Compound & Space group & Case & Method & Remark & Result & expt. \\
\hline
Ga1 Ni2 Ti1 & Fm-3m, #225 & same cell size and shape as TiNi2Sn & LDA & - & elastic modulus C44 39.39 GPa; largest single-site spin moment (m_max) 0.000 μ_B; VRH Poisson's ratio 0.388; longitudinal acoustic velocity (polycrystalline average) 4.636 km/s; transverse wave speed cT in a polycrystalline solid 1.983 km/s; Debye characteristic temperature from elastic data 281.6 K & - \\
zinc telluride & - & - & PBEsol & - & elastic modulus C44 32.32 GPa; VRH Poisson's ratio 0.294; longitudinal acoustic velocity (polycrystalline average) 3.801 km/s; transverse wave speed cT in a polycrystalline solid 2.054 km/s; Debye characteristic temperature from elastic data 224.8 K & C44 31.15 GPa (cubic, single crystal, 298 K), Poisson's ratio 0.3 (isotropic average of measured elastic constants), longitudinal speed of sound 3.8 km/s (298 K), Debye temperature 223 K \\
N1 Na1 Sn1 & P63mc, #186 & - & PET-OMAD-S (machine-learned potential) & - & elastic modulus C44 22.20 GPa; VRH Poisson's ratio 0.210; longitudinal acoustic velocity (polycrystalline average) 4.720 km/s; transverse wave speed cT in a polycrystalline solid 2.860 km/s; Debye characteristic temperature from elastic data 363.4 K & - \\
Ag1 Al3 Co1 Pt1 & P4mm, #99 & - & PET-OMat-S (machine-learned potential) & - & elastic modulus C44 60.30 GPa; VRH Poisson's ratio 0.380 & - \\
C1 Si1 Ta1 W1 & P3m1, #156 & - & PET-MAD-S 1.6 (machine-learned potential) & - & elastic modulus C44 188.4 GPa; VRH Poisson's ratio 0.245; longitudinal acoustic velocity (polycrystalline average) 5.742 km/s; transverse wave speed cT in a polycrystalline solid 3.335 km/s; Debye characteristic temperature from elastic data 467.7 K & - \\
L21 ZrCu2In & - & - & PBEsol & - & elastic modulus C44 78.79 GPa; VRH Poisson's ratio 0.316; longitudinal acoustic velocity (polycrystalline average) 4.890 km/s; transverse wave speed cT in a polycrystalline solid 2.538 km/s; Debye characteristic temperature from elastic data 335.7 K & - \\
B3 N2 P1 & I-4m2, #119 & - & MACE-MPA-0+D3(BJ) (machine-learned potential) & doubtful: it relaxed to a cell whose proportions differ from the given one's by over 8% & elastic modulus C44 165.7 GPa; VRH Poisson's ratio 0.257; Vickers hardness HV from an empirical formula 20.70 GPa; longitudinal acoustic velocity (polycrystalline average) 11.11 km/s; transverse wave speed cT in a polycrystalline solid 6.355 km/s; Debye characteristic temperature from elastic data 1076 K & - \\
matlockite-type BaFCl & - & at 6 GPa & PET-OMAD-S (machine-learned potential) & - & elastic modulus C44 22.08 GPa; VRH Poisson's ratio 0.354; longitudinal acoustic velocity (polycrystalline average) 4.535 km/s; transverse wave speed cT in a polycrystalline solid 2.157 km/s; Debye characteristic temperature from elastic data 264.2 K & BaFCl (P4/nmm) at ambient pressure: C44 20.4 GPa (sound velocities) \\
rock-salt KCl & Fm-3m & at 4 GPa & PBEsol & - & elastic modulus C44 4.20 GPa; VRH Poisson's ratio 0.348 & KCl (Fm-3m) at ambient pressure: Poisson's ratio 0.277 (isotropic average of measured elastic constants); KCl (rock-salt, Fm-3m) at ambient pressure: C44 6.2 GPa (single crystal, 293 K) \\
Al1 Cu1 Rh1 Ti1 & P4mm, #99 & - & MACE-MPA-0 (machine-learned potential) & - & elastic modulus C44 79.82 GPa; VRH Poisson's ratio 0.366; longitudinal acoustic velocity (polycrystalline average) 5.463 km/s; transverse wave speed cT in a polycrystalline solid 2.513 km/s; Debye characteristic temperature from elastic data 349.4 K & - \\
PbSnSeTe & R3m & - & PBEsol & - & elastic modulus C44 48.46 GPa; VRH Poisson's ratio 0.253; longitudinal acoustic velocity (polycrystalline average) 3.466 km/s; transverse wave speed cT in a polycrystalline solid 1.994 km/s; Debye characteristic temperature from elastic data 212.9 K & PbSnSeTe (alloy, Fm-3m): Debye temperature 180 K (from elastic constants, from measured sound speeds) \\
cubic zirconium monocarbide & - & at 6 GPa & PBE & - & elastic modulus C44 157.7 GPa; VRH Poisson's ratio 0.215; longitudinal acoustic velocity (polycrystalline average) 8.425 km/s; transverse wave speed cT in a polycrystalline solid 5.076 km/s; Debye characteristic temperature from elastic data 716.1 K & ZrC (Fm-3m) at ambient pressure: Poisson's ratio 0.2 (single crystal, 298 K), longitudinal speed of sound 8.24 km/s (298 K); ZrC (NaCl type, Fm-3m) at ambient pressure: Debye temperature 690 K (from elastic constants); ZrC (cubic, Fm-3m) at ambient pressure: C44 159.3 GPa (single crystal, 298 K) \\
N1 Nb1 Ta1 & P4/nmm, #129 & - & PET-OMAD-S (machine-learned potential) & - & elastic modulus C44 78.43 GPa; VRH Poisson's ratio 0.320; longitudinal acoustic velocity (polycrystalline average) 5.412 km/s; transverse wave speed cT in a polycrystalline solid 2.786 km/s; Debye characteristic temperature from elastic data 395.6 K & - \\
metallic rhodium & - & at 20 GPa & LDA & - & elastic modulus C44 271.8 GPa; VRH Poisson's ratio 0.276; longitudinal acoustic velocity (polycrystalline average) 7.226 km/s; transverse wave speed cT in a polycrystalline solid 4.017 km/s; Debye characteristic temperature from elastic data 573.5 K & Rh (Fm-3m) at ambient pressure: C44 184.1 GPa (single crystal, 300 K), transverse speed of sound 3470 m/s, or 3.47 km/s, Debye temperature 480 K (low-temperature value); Rh (fcc, Fm-3m) at ambient pressure: Poisson's ratio 0.26, longitudinal speed of sound 6190 m/s, or 6.19 km/s (293 K) \\
Nb1 Ru3 Ti2 & P4/mmm, #123 & - & PET-OMAD-S (machine-learned potential) & - & elastic modulus C44 84.71 GPa; VRH Poisson's ratio 0.324; longitudinal acoustic velocity (polycrystalline average) 5.963 km/s; transverse wave speed cT in a polycrystalline solid 3.043 km/s; Debye characteristic temperature from elastic data 415.8 K & - \\
C3 Nb1 Ta1 Ti1 & I4mm, #107 & - & PET-OMAD-S (machine-learned potential) & - & elastic modulus C44 125.1 GPa; VRH Poisson's ratio 0.255; longitudinal acoustic velocity (polycrystalline average) 7.274 km/s; transverse wave speed cT in a polycrystalline solid 4.174 km/s; Debye characteristic temperature from elastic data 627.4 K & - \\
wurtzite GaN & P63mc & - & PET-MAD-S 1.6 (machine-learned potential) & - & elastic modulus C44 93.67 GPa; VRH Poisson's ratio 0.257; Vickers hardness HV from an empirical formula 16.53 GPa; longitudinal acoustic velocity (polycrystalline average) 7.398 km/s; transverse wave speed cT in a polycrystalline solid 4.231 km/s; Debye characteristic temperature from elastic data 622.4 K & C44 105 GPa (wurtzite, single crystal, bulk), Poisson's ratio 0.255 (isotropic average of measured elastic constants), Vickers hardness 15.1 GPa, longitudinal speed of sound 8 km/s (wurtzite), transverse speed of sound 4.444 km/s (single crystal, average of measured single-crystal elastic constants), Debye temperature 600 K (298 K) \\
α-lead monoxide & - & - & PET-OMat-S+D3(BJ) (machine-learned potential) & - & elastic modulus C44 13.89 GPa & - \\
Si5 Sn3 & P-4m2, #115 & - & LDA & - & elastic modulus C44 53.36 GPa; VRH Poisson's ratio 0.250; Vickers hardness HV from an empirical formula 6.479 GPa; longitudinal acoustic velocity (polycrystalline average) 5.526 km/s; transverse wave speed cT in a polycrystalline solid 3.191 km/s; Debye characteristic temperature from elastic data 363.3 K & - \\
B1 caesium fluoride & - & - & PBEsol & - & elastic modulus C44 7.66 GPa; VRH Poisson's ratio 0.315; longitudinal acoustic velocity (polycrystalline average) 2.914 km/s; transverse wave speed cT in a polycrystalline solid 1.514 km/s; Debye characteristic temperature from elastic data 169.4 K & C44 7.75 GPa (300 K), Poisson's ratio 0.323 (NaCl structure, polycrystal, 298 K, Voigt-Reuss-Hill average of single-crystal constants, from single-crystal elastic constants), Debye temperature 245 K \\
Au1 O2 Y1 & P63/mmc, #194 & same cell size and shape as YAgO2 & PET-OMAD-S (machine-learned potential) & - & elastic modulus C44 42.20 GPa; VRH Poisson's ratio 0.301 & - \\
Hg1 Mg1 S2 & P-4m2, #115 & - & PET-MAD-S 1.6 (machine-learned potential) & - & elastic modulus C44 25.09 GPa; VRH Poisson's ratio 0.366; longitudinal acoustic velocity (polycrystalline average) 3.995 km/s; transverse wave speed cT in a polycrystalline solid 1.834 km/s; Debye characteristic temperature from elastic data 212.3 K & - \\
Hf1 Mo1 Si4 & P4/mmm, #123 & - & MACE-MPA-0 (machine-learned potential) & - & elastic modulus C44 122.9 GPa; VRH Poisson's ratio 0.210; longitudinal acoustic velocity (polycrystalline average) 6.854 km/s; transverse wave speed cT in a polycrystalline solid 4.151 km/s; Debye characteristic temperature from elastic data 562.0 K & - \\
Heusler ZrCu2Al & Fm-3m & - & PBEsol & - & elastic modulus C44 69.13 GPa; direction-averaged Drude plasma frequency 5.359 eV; ρ0λ averaged over transport directions 12.11 10⁻¹⁶ Ω m²; VRH Poisson's ratio 0.337; longitudinal acoustic velocity (polycrystalline average) 5.528 km/s; transverse wave speed cT in a polycrystalline solid 2.741 km/s & - \\